Simulation summary

Crystal & Symmetry & Case & experiment & Method & Remark & Result \\
\hline
single-layer PtSe₂ on an Ir(111) electrode & - & - & - & r²SCAN+rVV10 with HSE06 band edges & this method failed a lab check: a barrier's change between two contacts, against spectra & Schottky barrier Φ_n 1.144 eV; Schottky barrier Φ_p 0.597 eV \\
Ba₀.₅Sr₀.₅Zr₀.₂₅Ti₀.₇₅O₃/PbTiO₃ heterojunction grown on SrTiO₃(001) & - & - & - & a dielectric-dependent hybrid with spin–orbit coupling & - & hole barrier from Ba₀.₅Sr₀.₅Zr₀.₂₅Ti₀.₇₅O₃ into PbTiO₃ -1.208 eV; theoretical energy gap of Ba₀.₅Sr₀.₅Zr₀.₂₅Ti₀.₇₅O₃ 3.615 eV; theoretical energy gap of PbTiO₃ 2.410 eV \\
In₅Ag₄ & C2/m & (100) facet, film 15.0 angstroms in thickness & - & HSE06 & doubtful & mean density of states in a window of roughly ±0.2 eV centred on E_F 0.358 states/eV per atom \\
ZnMg₆CaO₈ & P4/mmm & - & - & r2SCAN & - & first-neighbor distance r(Mg–O) 2.01 Å; first-neighbor distance r(Ca–O) 2.16 Å; first-neighbor distance r(Zn–O) 2.16 Å \\
MoHfCN & P6̄ & - & - & optB88-vdW & - & theoretical bandgap energy 0.00 eV \\
ScAuSrTe₃ & P2₁/m & Te vacancy defect, Wyckoff position 2e (0.71, 0.25, 0.46), at the chemical potential limit most favorable to the defect & - & r²SCAN+rVV10 with HSE06 band edges & further charges may be stable & E_form (E_F at midgap) 1.33 eV \\
Fe₂Ca₂LiN₃ & C2/c & - & - & r2SCAN & - & average partial charge on lithium by Bader partitioning 0.85 e; average partial charge on calcium by Bader partitioning 1.47 e; average partial charge on iron by Bader partitioning 0.61 e; average partial charge on nitrogen by Bader partitioning -1.67 e \\
SnWSeS₃ & - & 2D sheet & - & r²SCAN+rVV10 & - & formation energy per atom -0.30 eV atom⁻¹ \\
PtTe & R-3m & spin-orbit: if heavy & - & the Boltzmann equation for a metal (on r²SCAN's electron-phonon coupling, with PBEsol's spin-orbit correction) & - & phonon contribution to the electrical resistivity at room temperature at the r2SCAN level, with any spin-orbit coupling (SOC) correction included 15.63 μΩ cm; ρ_ph(300 K) along the best-conducting direction (r2SCAN, SOC-corrected where applicable) 12.57 μΩ cm; ρ_max/ρ_min over directions (r2SCAN, SOC-corrected where applicable) 2.42; r2SCAN electron mean free path at room temperature, including any spin-orbit correction 8.7 nm; Drude transport lifetime τ_tr at room temperature 10.6 fs; ρ(300 K) for 8 nm × 8 nm wire (r2SCAN, SOC-corrected where applicable) 25.0 μΩ cm \\
ZnIrLa & - & (112̄0) slab, ~11 Å thick, outermost Ir replaced by Pt & - & HSE06 & doubtful: this k-mesh is coarse for a metal & work function φ 3.32 eV \\
HgAg₂GeTe₃S & Cm & (001) facet & - & r²SCAN+rVV10 & may be polar & E_surf 0.66 J/m² \\
Sr2GaAlSe5 & Cmc21 & Mg on Al's site, in the growth that favours it most & - & r²SCAN+rVV10 with HSE06 band edges & further charges may be stable & formation energy in the +1 charge state with the Fermi level at the valence band maximum 0.58 eV; formation energy in the 0 charge state with the Fermi level at the valence band maximum 0.24 eV; formation energy in the -1 charge state with the Fermi level at the valence band maximum 0.63 eV \\
Rh₄Hf₃Y & R3̄m & - & - & r2SCAN & - & mean Y Bader volume 15.5 Å3; mean Hf Bader volume 13.7 Å3; mean Rh Bader volume 23.0 Å3 \\
Ga₇AuBa₂ & P4̄m2 & - & - & r2SCAN & - & Im ε_inter at ħω = 0.5 eV 69; Im ε_inter at ħω = 0.75 eV 37; Im ε_inter at ħω = 1 eV 26; Im ε_inter at ħω = 1.25 eV 21; Im ε_inter at ħω = 1.5 eV 22; Im ε_inter at ħω = 2 eV 24 \\
InAlNb₄Hf₄ & Cmmm & - & - & r2SCAN & - & theoretical density 10.34 g/cc; mean nearest-neighbour (NN) spacing 2.914 Å; a-axis lattice constant 4.832 Å; lattice parameter b 16.88 Å; cell length c 4.832 Å; average distance from the Al site to its 8 nearest neighbors 2.997 Å \\
MnCaRb₂Cl₆ & Fm3̄m & - & - & r²SCAN+U+rVV10 & - & electric field gradient V_zz at Rb 0.00 ×10²¹ V/m²; electric field gradient V_zz at Ca 0.00 ×10²¹ V/m²; electric field gradient V_zz at Mn 0.00 ×10²¹ V/m²; electric field gradient V_zz at Cl 5.94 ×10²¹ V/m²; η_Q(Cl) 0.00; Cl quadrupolar coupling constant C_Q (absolute value) 11.7 MHz \\
Ga₂Cu₄Ti₃ & C2/m & - & - & r2SCAN & - & gallium 4p occupation number per atom 2.9; mean energy of the filled gallium 4p states measured from the Fermi level -3.13 eV \\
C3H5LiO4 & P21/c & - & - & r²SCAN+rVV10 & - & pressure derivative of the band gap -19.3 meV/GPa; theoretical bandgap volume deformation potential α_V 0.23 eV; theoretical dE_g^dir/d ln V 0.25 eV; bulk modulus 11.9 GPa \\
FeLa₂C₂ & Pnma & - & - & r2SCAN & - & lanthanum 5d occupation number per atom 2.1; lanthanum 4f occupation number per atom 0.2; mean energy of the filled lanthanum 4f states measured from the Fermi level -1.93 eV; iron 3d occupation number per atom 6.7; mean energy of the filled iron 3d states measured from the Fermi level -2.84 eV; carbon 2p occupation number per atom 3.2 \\
TmMnO₃ (thulium manganite) & Pnma & - & ordered moment 3.75 μB (orthorhombic perovskite, for Mn, 2 K, neutron powder diffraction) & r2SCAN & 4f moments left out & maximum magnetic moment on an individual atom 3.17 μB; saturation magnetic polarisation J_s 0.00 T; FM stabilisation energy against the most favourable competing order -7 meV per magnetic atom \\
IrNi3Se8 & P-3m1 & sheet, 1 layer & - & r²SCAN+rVV10 & - & energy of cleavage 0.61 J/m² \\
Mo3C2 & R-3c & - & - & r2SCAN & - & electric field gradient V_zz at Mo 6.52 ×10²¹ V/m²; η_Q(Mo) 0.64; Mo quadrupolar coupling constant C_Q (absolute value) 3.47 MHz; max. NQR freq. (Mo) 0.973 MHz; electric field gradient V_zz at C 0.25 ×10²¹ V/m²; η_Q(C) 0.00 \\
clinopyroxene ZnSiO3 & C2/c & electrons & - & HSE06 with spin–orbit coupling & - & thermoelectric power at 600 K and a carrier density of 1e+18 cm⁻³ -473 μV K⁻¹; thermoelectric power at 600 K and a carrier density of 1e+19 cm⁻³ -278 μV K⁻¹; thermoelectric power at 600 K and a carrier density of 1e+20 cm⁻³ -109 μV K⁻¹ \\
SnBa₄Sb₄ & P4₂/nmc & - & - & r²SCAN with spin–orbit coupling & - & r²SCAN bandgap including SOC 0.00 eV \\
BiAg₂O₃ & Pnn2 & electron transport & - & HSE06 with spin–orbit coupling & - & thermoelectric power at room temperature and a carrier density of 1e+18 cm⁻³ -649 μV K⁻¹; thermoelectric power at room temperature and a carrier density of 1e+19 cm⁻³ -451 μV K⁻¹; thermoelectric power at room temperature and a carrier density of 1e+20 cm⁻³ -254 μV K⁻¹; thermoelectric power at room temperature and a carrier density of 1e+21 cm⁻³ -74 μV K⁻¹ \\
alpha-alumina & R3̄c & N–H complex (N(O)–Hᵢ) & - & r2SCAN & N_O–H_i(+4) may not be converged; the host may rearrange around N_O–H_i(+4) & (+2/+4) transition level above the valence band -0.28 eV \\
Rb2NaGaCl6 & P-3m1 & - & - & HSE06 & - & theoretical min. direct gap 4.73 eV; theoretical SOC-corrected band gap 4.73 eV \\
Zn₂Ba & Imma & - & - & r2SCAN & - & partial DOS of Ba 5d states at E_F per eV and Ba atom 0.89; partial DOS of Zn 3d states at E_F per eV and Zn atom 0.005 \\
CoAl (cobalt aluminide) & P2₁3 & (001) facet, film 4.5 angstroms in thickness & - & PET-OMat-S (machine-learned potential) & - & E_surf 1.74 J/m² \\
IrCo6Ni5 & Cmmm & - & - & PBEsol+DMFT & - & largest screened d-shell local moment in the paramagnetic phase 1.054 μB; maximum short-time (τ = 0) d-shell moment 1.695 μB; quasiparticle mass renormalization 2.543 \\
amorphous Si85Sr15 oxide & - & - & - & r²SCAN+rVV10 & a learned potential made the glass & 300 K min. thermal conductivity (Cahill-Pohl) 0.95 W m-1 K-1; κ_min (Cahill-Pohl, high-T limit) 1.1 W m-1 K-1; speed of sound (longitudinal) 5.31 km/s; shear wave velocity 3.08 km/s \\
Zr₂UK₂Te₆ & C2/m & - & - & r²SCAN+rVV10 & - & mean K Bader volume 22.6 Å3; mean U Bader volume 23.4 Å3; mean Zr Bader volume 15.9 Å3; mean Te Bader volume 46.5 Å3 \\